RuAgF6 (P-31c) by r2SCAN -> lattice constant a 5.177 Å, lattice constant c 10.13 Å, density 4.563 g/cm³, mean distance to the nearest neighbour 1.940 Å
TlGaTe2 (I4/mcm) by BEEF-vdW -> lattice constant a 8.753 Å, lattice constant c 7.030 Å; vs experiment: a = 8.429 Å
rock-salt sodium iodide by r2SCAN -> lattice constant a 6.461 Å; vs experiment: a = 6.462 Å (NaCl structure)
InGeTe3 (No. 162), under biaxial strain of +1% in the (0001) plane by r2SCAN+rVV10 -> lattice constant a 7.223 Å, lattice constant c 7.168 Å, density 5.847 g/cm³, mean distance to the nearest neighbour 2.640 Å, shortest distance from Te to its first shell of neighbours 2.588 Å, longest distance from Te to its first shell of neighbours 2.588 Å
RbKZnGe (Amm2) by r2SCAN -> lattice constant a 6.235 Å, lattice constant b 10.70 Å, lattice constant c 7.892 Å
indium monoselenide (No. 12), under biaxial strain of -1.5% in the (100) plane by HSE06+D3 -> lattice constant a 11.60 Å, lattice constant b 4.012 Å, lattice constant c 5.030 Å, density 5.856 g/cm³, mean distance to the nearest neighbour 2.656 Å, shortest distance from Se to its first shell of neighbours 2.656 Å; vs experiment: unstrained InSe (phase not stated): density 5.55 g/cm³
GaVO4 (Cmcm), -1.5% uniaxial strain along [100] by HSE06 -> lattice constant a 5.485 Å, lattice constant b 8.302 Å, lattice constant c 6.080 Å, density 4.430 g/cm³, mean distance to the nearest neighbour 1.739 Å, shortest distance from O to its first shell of neighbours 1.641 Å
TiNb3S4Se4 (No. 156), at 6 GPa by r2SCAN+D3(BJ) -> lattice constant a 3.341 Å, lattice constant c 23.47 Å, density 5.641 g/cm³, mean distance to the nearest neighbour 2.478 Å, shortest distance from Ti to its first shell of neighbours 2.387 Å, longest distance from Ti to its first shell of neighbours 2.540 Å
monoclinic lanthanum dititanate by HSEsol -> lattice constant a 7.706 Å, lattice constant b 5.492 Å, lattice constant c 12.951 Å, cell angle β 98.57 degrees; vs experiment: a = 7.81, b = 5.55, c = 13.02 Å (X-ray diffraction, on the paper's own axes)
rutile vanadium dioxide (No. 136) by PBEsol -> lattice constant a 4.536 Å, lattice constant c 2.802 Å, density 4.777 g/cm³, mean distance to the nearest neighbour 1.905 Å; vs experiment: a = 4.554, c = 2.856 Å (tetragonal VO2(R), above the 68 C transition), density 4.65 g/cm³ (C4 (rutile type))
CoCu4, (0001)-cut slab, parent-cubic {111} orientation, with a thickness of about 10 Å by PBEsol -> lattice constant a 2.495 Å, mean distance to the nearest neighbour 2.495 Å, height between the outermost atoms 8.205 Å
tetragonal barium titanate (No. 99), Hf_Ti center, sublattice concentration 1/8 by HSE06 -> lattice constant a 3.986 Å, lattice constant c 4.089 Å, mean distance from the doped site to its 6 nearest neighbours 2.076 Å, change in volume per atom 1.015 %
Ti2TaBi (P4/mmm) by r2SCAN -> lattice constant a 3.504 Å, lattice constant c 6.125 Å, density 10.72 g/cm³, mean distance to the nearest neighbour 2.891 Å, shortest distance between two atoms 2.868 Å
Ba3Sn5 (No. 63), under biaxial strain of +1% in the (001) plane by r2SCAN -> lattice constant a 11.22 Å, lattice constant b 9.219 Å, lattice constant c 11.17 Å, density 5.783 g/cm³, mean distance to the nearest neighbour 3.220 Å, shortest distance from Ba to its first shell of neighbours 3.501 Å; vs experiment: Ba3Sn5 (Cmcm): a = 10.995, b = 8.987, c = 11.176 Å (on the paper's own axes)
BaCu2GeS4 (No. 152), at 3 GPa by r2SCAN -> lattice constant a 6.135 Å, lattice constant c 15.26 Å, density 4.660 g/cm³, mean distance to the nearest neighbour 2.346 Å, shortest distance from Ba to its first shell of neighbours 3.109 Å, longest distance from Ba to its first shell of neighbours 3.932 Å; vs experiment: BaCu2GeS4 (P3121) at ambient pressure: a = 6.209 Å (single crystal, 296 K, single-crystal X-ray diffraction); BaCu2GeS4 (trigonal) at ambient pressure: density 4.432 g/cm³ (single crystal, calculated from X-ray cell)
Y3IrAl3SnGe (No. 143) by r2SCAN -> lattice constant a 7.108 Å, lattice constant c 4.265 Å
Ru2Ga3 (No. 139) by r2SCAN -> lattice constant a 3.110 Å, lattice constant c 14.24 Å, density 9.914 g/cm³, mean distance to the nearest neighbour 2.576 Å, shortest distance from Ru to its first shell of neighbours 2.554 Å, longest distance from Ru to its first shell of neighbours 3.110 Å
CoNi2Cu (P4/mmm) by r2SCAN -> lattice constant a 2.483 Å, lattice constant c 6.984 Å, density 9.251 g/cm³, mean distance to the nearest neighbour 2.454 Å, mean distance from Co to its 12 nearest neighbours 2.457 Å
Mg2PN3 (Cmc21), +1% biaxial strain in the (100) plane by r2SCAN -> lattice constant a 9.649 Å, lattice constant b 5.702 Å, lattice constant c 4.739 Å, density 3.098 g/cm³, mean distance to the nearest neighbour 1.778 Å, shortest distance from N to its first shell of neighbours 1.616 Å; vs experiment: Mg2PN3 (Cmc21): a = 9.705 Å (powder X-ray diffraction, on the paper's own axes)
SnPbS2 (No. 47) by PBEsol -> lattice constant a 4.104 Å, lattice constant b 5.818 Å, lattice constant c 12.34 Å
Cd3Hg2STe4 (No. 1) by HSE06 -> lattice constant a 4.549 Å, lattice constant b 6.403 Å, lattice constant c 12.04 Å, density 6.415 g/cm³, mean distance to the nearest neighbour 2.725 Å, shortest distance between two atoms 2.564 Å
beta-K2SO4-type thallium selenate by PBE0 (remark: it relaxed far from the starting structure) -> lattice constant a 8.209 Å, lattice constant b 5.921 Å, lattice constant c 11.633 Å; vs experiment: a = 7.927, b = 6.086, c = 10.934 Å (291 K, diffraction, on the paper's own axes)
AgCuAl2Te4 (No. 121) by r2SCAN -> lattice constant a 6.092 Å, lattice constant c 12.47 Å, density 5.279 g/cm³, mean distance to the nearest neighbour 2.618 Å
skutterudite EuOs4Sb12 by PBEsol -> lattice constant a 9.311 Å; vs experiment: a = 9.319 Å (X-ray diffraction)
Ba2B6O9(OH)4 (No. 4) by revPBE -> lattice constant a 7.083 Å, lattice constant b 8.873 Å, lattice constant c 8.726 Å, cell angle β 101.29 degrees
InAl2BN4 (No. 111), under biaxial strain of +3% in the (001) plane by r2SCAN -> lattice constant a 4.512 Å, lattice constant c 4.141 Å, density 4.640 g/cm³, mean distance to the nearest neighbour 1.797 Å, shortest distance from B to its first shell of neighbours 1.681 Å, longest distance from B to its first shell of neighbours 1.681 Å
YUO4 (No. 123), under biaxial strain of +1.6% in the (001) plane by PBEsol -> lattice constant a 3.795 Å, lattice constant c 5.264 Å, density 8.565 g/cm³, mean distance to the nearest neighbour 2.287 Å, shortest distance from Y to its first shell of neighbours 2.343 Å, longest distance from Y to its first shell of neighbours 2.343 Å
C15 ZrFe2 (Fd-3m) by LDA -> lattice constant a 6.792 Å; vs experiment: a = 7.05 Å (C15)
GeSi3 (No. 187) by r2SCAN -> lattice constant a 3.868 Å, lattice constant c 12.79 Å, density 3.144 g/cm³, mean distance to the nearest neighbour 2.369 Å
Ba2Pd3O5 (No. 65), at 15 GPa by r2SCAN -> lattice constant a 4.021 Å, lattice constant b 20.30 Å, lattice constant c 3.434 Å, density 7.984 g/cm³, mean distance to the nearest neighbour 2.122 Å, shortest distance from O to its first shell of neighbours 1.982 Å
orthorhombic tridymite (silica) (No. 20) by HSE06 -> lattice constant a 5.029 Å, lattice constant b 8.853 Å, lattice constant c 8.353 Å, density 2.146 g/cm³, mean distance to the nearest neighbour 1.605 Å, shortest distance from Si to its first shell of neighbours 1.602 Å; vs experiment: a = 5.034, b = 8.755, c = 8.212 Å (diffraction, on the paper's own axes), density 2.26 g/cm³ (α-tridymite)
L21 Pd2ZrSn by OFR2 -> lattice constant a 6.560 Å; vs experiment: a = 6.561 Å (cubic MnCu2Al-type full Heusler, 300 K, powder XRD)